Computed values

At the r²SCAN level, LaO7Os2Rb (P4/mmm, No. 123) shows a density ρ of 7.39 g/cm^3 and a crystal binding energy relative to isolated atoms of 5.54 eV atom⁻¹. At the r²SCAN+rVV10 level, NbS2Br2 (P-1) shows a magnetization M of 0.00 μ_B/atom. According to PBEsol+D3, wurtzite ZnS (P63mc) (-1% biaxial strain in the (0001) plane) has a hole effective mass m_h* harmonically averaged over directions of 0.433 m0, a strain energy per atom of 2.343 meV/atom and a mean biaxial stress (tension positive) of -1.735 GPa. In the lab, unstrained ZnS (P63mc) shows a hole mass of 0.49 m_e (in the basal plane, top). At the a learned potential, quasi-harmonic to first order, on a structure that the potential relaxed and DFT didn't level, LaPPt3 (P4/nmm, No. 129) shows a linear thermal expansion coefficient α_c at 300 K calculated with a machine learning interatomic potential of -1.3 10⁻⁶/K. According to r²SCAN+rVV10, HgO2Rb2 (P4_2/mcm, No. 132) has a formation energy per atom of -1.08 eV atom⁻¹. According to r²SCAN, LiCu3O3 (P4/mmm) has a density ρ of 5.92 g/cm^3, an energy relative to competing phases of 52 meV/atom, a crystal binding energy relative to isolated atoms of 4.07 eV atom⁻¹ and a total DOS at the Fermi energy of 0.36 per eV per atom. At the GGA-PBEsol level, L12 ZrIr3 (Pm-3m) shows a room-temperature resistivity of 10.2 μΩ cm. At the GGA-PBE level, FeSb2Ti6 (P-62m, No. 189) shows a density ρ of 6.17 g/cm^3, an energy relative to competing phases of 16 meV/atom, a crystal binding energy relative to isolated atoms of 5.07 eV atom⁻¹ and a total DOS at the Fermi energy of 0.96 per eV per atom. At the r²SCAN level, lithium aluminum hydride (LiAlH4) (P3_121, No. 152) shows a density ρ of 0.81 g/cm^3, an energy relative to competing phases of 39 meV/atom and a crystal binding energy relative to isolated atoms of 2.61 eV atom⁻¹. Experiment gives LiAlH4 (P21/c) a cohesive energy of 1472.7 kJ/mol (298 K). Experiment gives LiAlH4 (phase not stated) a density of 0.917 g/cm³ (298 K, monoclinic). According to rev-vdW-DF2, mercurous chloride (HgCl) (I4/mmm, No. 139) has a magnetization M of 0.00 μ_B/atom. At the HSE level, AsMgSb (I2_12_12_1, No. 24) shows a calculated minimum vertical gap between the valence and conduction bands of 1.41 eV. According to SevenNet-0 (machine-learned potential), hcp scandium (external pressure of 4.5 GPa) has a cell volume per atom of 22.8 Å³/atom. When Sc (P63/mmc) at ambient pressure is measured, the volume is 25.00 Å³/atom (diffraction).